DFT results

crystal; symmetry; case; theory; remark; result; experimental value
BaMgO2; P3121; holes; r2SCAN+SOC; The holes are so heavy that they may hop rather than move in bands, which the calculation assumes; "Seebeck coefficient (1e+18 cm⁻³ doping, 600 K) 837 uV/K; Seebeck coefficient (1e+19 cm⁻³ doping, 600 K) 638 uV/K; Seebeck coefficient (1e+20 cm⁻³ doping, 600 K) 440 uV/K; Seebeck coefficient (1e+21 cm⁻³ doping, 600 K) 242 uV/K"; -
Co2SeS; P2; -; r2SCAN+SOC; -; "MAE density 1.51 MJ/m³; magnetocrystalline anisotropy energy 0.33 meV per magnetic atom"; -
Ni3In2Ge; P6/mmm; -2.4% biaxial (11-20) strain at constant perpendicular cell length; PET-MAD-S 1.6 (machine-learned potential); -; min. optical phonon freq. at Γ (imag. as negative) 70.83 cm-1; -
Ba2Ag2CoO2Se2; I4/mmm; -; r2SCAN and PBEsol+U; -; "ε∞ 7.86; ε_ion 11.9; refractive index n 2.80; Δn 0.042; normal-incidence reflectivity from ε∞ 0.225; αel 29.8 Å³ per formula unit"; -
trigonal GeO2(10-10)/TiO2(101) [I41/amd] stack; -; -; r2SCAN+rVV10; -; "work of separation per unit area 1.86 J/m^2; closest atomic contact across the interface 1.77 Å; interface dipole potential step ΔV -0.244 eV"; -
Na3LiSi3B9; R-3m; -; r2SCAN+rVV10; -; formation energy -0.14 eV/atom; -
La2Pd2Ag3; C2/m; -; r2SCAN; -; "real part of the relative permittivity at 633 nm -1.4; imaginary relative permittivity (2nk) at 633 nm 13"; -
Bi2CdTiO6; R3; -; derived from HSE06, and from the study of self-trapping (r2SCAN, with the carrier's self-interaction removed), with any spin-orbit correction; -; theoretical band gap (including any spin-orbit correction) minus the self-trapped electron level depth 2.25 eV; -
VPd5Te; P4/mmm; uniaxially strained by +1.5% along [001], zero transverse strain; PBEsol; -; "near-Fermi-level density of states (DOS, window half-width ≈ 0.4 eV) 0.895 states/eV per atom; highest spin moment of any atom 1.540 μ_B; strain-induced change in total energy 2.072 meV atom⁻¹; σ_uniaxial (tensile > 0) 2.877 GPa"; -
Sc3Sb2Te; Immm; -; r2SCAN+rVV10; -; "Sc 3d orbital occupancy per atom 1.9; band center ε_3d − EF of occupied Sc states -2.79 eV; Sb 5s orbital occupancy per atom 1.6; band center ε_5s − EF of occupied Sb states -9.96 eV; Sb 5p orbital occupancy per atom 4.0; band center ε_5p − EF of occupied Sb states -3.05 eV"; -
a-Se39S28Si18Te15; -; -; r2SCAN+rVV10; "a learned potential made the glass; this method failed its lab check; its conductivities tend to be low"; "diffuson thermal conductivity (Allen-Feldman) at 300 K 0.135 W/mK; α(300 K) 0.110 mm²/s"; -
Zn2Mn(PO4)2; P21/c; -; r2SCAN+U; -; "Zn 3d orbital occupancy per atom 9.9; centroid of the occupied Zn 3d PDOS (E_VBM = 0) -5.28 eV; Mn 3d orbital occupancy per atom 5.2; centroid of the occupied Mn 3d PDOS (E_VBM = 0) -2.00 eV; P 3p orbital occupancy per atom 1.0; centroid of the occupied P 3p PDOS (E_VBM = 0) -6.34 eV"; -
V3Fe; P4/mmm; -; r2SCAN; -; Curie–Weiss θ -2460 K; -
ScHf2Si2(1 0 0) surface; P4/mbm; 3.5-Å-thick slab; HSE06; -; vacuum work function 3.49 eV; -
KPr(SO4)2; P-1; at 600 kelvin; r2SCAN; -; "phononic part of the thermal conductivity 0.87 W/mK; kL (no isotope scattering) 0.87 W/mK; lattice thermal conductivity of a polycrystal with 100 nm grains 0.83 W/mK; lattice thermal diffusivity 0.32 mm²/s; ρc_v 2.68 MJ/(m³ K); heat-capacity-weighted anharmonic linewidth (% of frequency) 7.9"; -
zircon-type TaBO4(110)/trigonal SrSb2O6(11-20) stack; -; -; r2SCAN+rVV10; -; "work of separation per unit area 1.75 J/m^2; closest atomic contact across the interface 1.90 Å; interface dipole potential step ΔV 1.05 eV"; -
Ti4SiN3; P63/mmc; -; r2SCAN with the coupling to phonons; -; γ (r2SCAN, with SOC correction if any) 12.99 mJ/(mol K²); -
KN3; R-3m; -; r2SCAN; without LO-TO splitting; highest optical phonon frequency at Γ 2226 cm-1; KN3 (I4/mcm): highest zone-centre phonon 2030 cm⁻¹ (powder, IR spectroscopy)
HfZnGa; P-6m2; -; r2SCAN; -; "reflectivity for light of wavelength 450 nm 45 %; reflectivity for light of wavelength 550 nm 49 %; reflectivity for light of wavelength 633 nm 49 %; reflectivity for light of wavelength 650 nm 49 %"; -
NaBi4Mg2O4F9; Cmc21; -; HSEsol; -; theoretical band gap 4.41 eV; -
SrMg9Ga3; C2/m; -; r2SCAN; -; "unscreened plasma energy of the conduction electrons 5.09 eV; lowest of the three principal unscreened plasma energies 4.28 eV; lowest bulk plasmon energy 11.60 eV; Q_LSP (−ε′/ε″) at 633 nm 1.1; solar absorptivity of the opaque material 21 %; light transmittance τv of a 10 nm layer 19 %"; -
Fm-3m YB12(110) on F-43m BeSe(110); -; -; r2SCAN+rVV10; -; "closest atomic contact across the interface 1.97 Å; interface dipole potential step ΔV 0.99 eV"; -
Na2CeCdO4; P2/m; -; HSE06; -; theoretical band gap 3.87 eV; -
HfTa2Si2; P4/mbm; -; r2SCAN; -; "Si–Si nearest-neighbor distance 2.42 Å; dNN(Ta–Si) 2.63 Å; dNN(Hf–Si) 2.70 Å"; -
SrPt2Zn; R-3m; -; r2SCAN; -; "ε2 at 0.5 eV excluding the intraband (Drude) term 71; ε2 at 0.75 eV excluding the intraband (Drude) term 48; ε2 at 1 eV excluding the intraband (Drude) term 35; ε2 at 1.25 eV excluding the intraband (Drude) term 24; ε2 at 1.5 eV excluding the intraband (Drude) term 20; ε2 at 2 eV excluding the intraband (Drude) term 17"; -
La6CoGa2; P-62m; -; r2SCAN; -; "principal component of the electric field gradient at the cobalt site 6.14 ×10²¹ V/m²; Co quadrupolar asymmetry parameter ηQ 0.00; size of the Co NMR quadrupolar coupling CQ 62.3 MHz; maximum cobalt nuclear quadrupole resonance (NQR) frequency 13.4 MHz; principal component of the electric field gradient at the gallium site 6.59 ×10²¹ V/m²; Ga quadrupolar asymmetry parameter ηQ 0.00"; -
SrRhC2; Amm2; -; r2SCAN; -; "intraband plasma frequency 3.38 eV; square root of the mean-square Fermi velocity 5.65 ×10⁵ m/s; λ × ρ0 24.8 ×10⁻¹⁶ Ω m²; lowest plasma frequency ωp 0.30 eV; ħω_p (max) 4.36 eV; product of bulk resistivity and mean free path (ρ0λ) along the optimal axis 16.0 ×10⁻¹⁶ Ω m²"; -
Mg5Ag4Ge; P4/mmm; -; r2SCAN; metallic, and in good metals electrons carry most of the heat; "K/G 2.63; speed of sound (longitudinal) 4.24 km s⁻¹; vt 2.13 km s⁻¹; mean acoustic wave velocity 2.39 km s⁻¹; Debye temperature (ΘD) 271 K; minimal lattice thermal conductivity (k_min) 0.68 W/mK"; -
T2-phase Ta5GeB2(1 1 0) surface; -; outermost layer 2 Ta, subsurface Ta2Ge2 and, on the other side, outermost layer B, subsurface Ta4B2; r2SCAN; -; "average surface energy 3.09 J/m^2; mean tensile surface stress averaged over in-plane directions 2.5 N/m"; -
Ca2Ag4Zn3Al; C222; cadmium atom occupying a zinc lattice site (Cd(Zn)) (8-fold site), substitution level 1/9; WC; doubtful: it includes the strain energy of another functional's geometry; substitution energy 0.07 eV; -
NdGeBO5; P21/c; -; r2SCAN; -; "modulus of elasticity in shear 68.3 GPa; Young modulus 176 GPa; lateral contraction ratio ν 0.29; ρ 5.37 g/cc; K 138 GPa; AU 0.08"; -
Ba2CuWO6; I4/mmm; -; r2SCAN; -; "mean vibrational wavenumber of the Ba sublattice 107 cm-1; mean vibrational wavenumber of the Cu sublattice 194 cm-1; mean vibrational wavenumber of the W sublattice 192 cm-1; mean vibrational wavenumber of the O sublattice 403 cm-1"; -